DFT results

| crystal | symmetry | case | expt. | functional | GGA-PBEsol atomic volume [A^3/atom] | PBEsol formation energy [eV/atom] |
|---|---|---|---|---|---|---|
| orthorhombic HfTiO4 | P2_12_12 | compare: mixture | HfTiO4 (orthorhombic alpha-PbO2 type, disordered, Pbcn): formation enthalpy = -2034 kJ/mol (powder, 298 K, oxide-melt solution calorimetry with tabulated oxide enthalpies) | DFT (PBEsol) | 11.15 | -3.293 |
| orthorhombic CaNiIn4 | Cmcm | compare: mixture | volume = 22.13 Å³/atom (diffraction) | DFT (PBEsol) | 21.83 | -0.343 |